Experimental results

[experimental] C6H10NO3 (P-1, Z = 2, 120 K, diffraction): unit-cell volume = 344.5 Å³, or 8.61 Å³ per atom
[experimental] ZnP2 (P43212, Z = 8, quoted from Bodnar et al.): unit-cell volume = 477.9 Å³, or 19.91 Å³ per atom
[experimental] Mo3Pd2N (P4132, Z = 4, diffraction): unit-cell volume = 316.9 Å³, or 13.20 Å³ per atom
[experimental] C6H2F2IN (P-1, Z = 4, 150 K, diffraction): unit-cell volume = 695.7 Å³, or 14.49 Å³ per atom
[experimental] BH10C3NF4 (P21/m, Z = 2, 100 K, diffraction): unit-cell volume = 334.8 Å³, or 8.81 Å³ per atom
[experimental] LiFe5O8 (α, inverse spinel, P4332, Z = 4, heated in argon at 850 C): unit-cell volume = 578 Å³, or 10.32 Å³ per atom
[experimental] BiCuSeO (tetragonal layered, LaFeAsO-type, P4/nmm, Z = 2, 298 K, powder XRD): unit-cell volume = 137.8 Å³, or 17.22 Å³ per atom
[experimental] UH8C4N2O6 (C2/c, Z = 4, 193 K, diffraction): unit-cell volume = 844.6 Å³, or 10.05 Å³ per atom